compound  space group  case  experimental value  theory  remark  result
Ca₂Cu₄AgGa₃  P4̄m2  -  -  r²SCAN  -  mean atomic volume 17.8 Å^3/atom
KGaSe₃  P1  -  -  r²SCAN+rVV10 shifted to the HSE06 gap  -  optical absorption edge at 1 μm⁻¹ (direct transitions only) 2.86 eV; calculated onset energy in excess of the band gap Eg 0.14 eV; optical absorption edge at 10 μm⁻¹ (direct transitions only) 3.32 eV; absorption coefficient at 589 nm from direct transitions 0.00 per μm; ideal solar conversion efficiency of a 0.5 micron thick PV cell without phonon-assisted absorption 5.8 %
FeCo₅In₄  P4/mmm  -  -  r²SCAN  -  small-sphere absorption in water over the 400–700 nm range 15 μm²/μm³; small-sphere absorption in water over the 700–1350 nm range 5.9 μm²/μm³
bcc chromium  -  -  Poisson's ratio = 0.21 (isotropic), longitudinal speed of sound = 6.612 km/s (298 K, quasi-isotropic), transverse speed of sound = 4.005 km/s (polycrystal, 293 K), Debye temperature = 630 K (bcc)  PET-OMAD-S (machine-learned potential)  -  polycrystalline Poisson's ratio ν (Hill average) 0.333; longitudinal wave velocity of the polycrystalline aggregate 6.903 km/s; shear sound speed (polycrystalline) 3.456 km/s; Debye temperature from elastic constants 517.4 K
HfPt₇Si₂  I4/mmm  -  -  r²SCAN  -  n(Hf 5d) per atom summed over filled states 2.9; occupied Hf 5d band centre relative to EF -4.07 eV; n(Pt 5d) per atom summed over filled states 9.0; occupied Pt 5d band centre relative to EF -4.09 eV; n(Si 3p) per atom summed over filled states 2.8; occupied Si 3p band centre relative to EF -5.55 eV
YGe3  Cmcm  at 300 K  -  r²SCAN  -  median vg of heat-carrying phonons along the direction of lowest κ 2.7 km/s; τ_median of heat carriers along the axis of smallest κ 26 ps
NBBF  C2  -  -  r²SCAN  -  density ρ 2.43 g/cc
ScGaAl₂O₆  Pna2₁  -  -  r²SCAN  -  modulus of rigidity 72 GPa; Young's modulus (Y) 190 GPa
Ag₂CdGeTe₂Se₂  C2  (001) surface plane, terminated by a half layer of Cd over Te  -  r²SCAN+rVV10  -  scalar surface stress ½ Tr f (positive if tensile) 0.2 N/m
C₃₈H₁₂F₁₀N₄  P1̄  -  -  r²SCAN+rVV10 shifted to the HSE06 gap  -  calculated onset energy in excess of the band gap Eg 0.14 eV; optical absorption edge at 10 μm⁻¹ (direct transitions only) 2.15 eV; absorption coefficient at 589 nm from direct transitions 0.00 per μm; ideal solar conversion efficiency of a 0.5 micron thick PV cell without phonon-assisted absorption 18.9 %
SrBiO2Br  Cmcm  -  -  r²SCAN  -  u_rms(Sr) along a at 298 K 0.097 Å; root mean square displacement (RMSD) of Sr along the crystallographic b axis at 298 K 0.108 Å; 298 K rms displacement ⟨u_c²⟩^(1/2) of strontium atoms 0.096 Å; u_rms(Bi) along a at 298 K 0.093 Å; root mean square displacement (RMSD) of Bi along the crystallographic b axis at 298 K 0.097 Å; 298 K rms displacement ⟨u_c²⟩^(1/2) of bismuth atoms 0.079 Å
Y₂Ir₃AuGa₄  P4̄m2  -  -  r²SCAN  -  resistivity × MFP, worst axis 27.8 ×10⁻¹⁶ Ω m²
CoSbF₆  P3  -  -  r²SCAN+U+rVV10  -  max. atomic moment 2.66 μ_B; saturation magnetic polarisation Js 0.00 T; energy advantage of parallel spin alignment over the best alternative arrangement -13 meV per magnetic atom
CsRb2OsO4  I-4m2  -  -  r²SCAN  -  energy above the convex hull 6 meV atom⁻¹; cohesive energy 4.20 eV per atom; density ρ 5.46 g/cc; formation enthalpy with spin-orbit coupling -1.496 eV per atom
Ba8Pd3P  R-3m  neutral Pd vacancy, 24-atom cell, from the pure elements  -  HSE06  doubtful: it includes the strain energy of another functional's geometry  defect formation energy 1.45 eV
MgHfPdAg  F4̄3m  -  -  r²SCAN  -  L* value 71; CIELAB a* 1; b* 3; chroma in the CIE L*a*b* colour space 3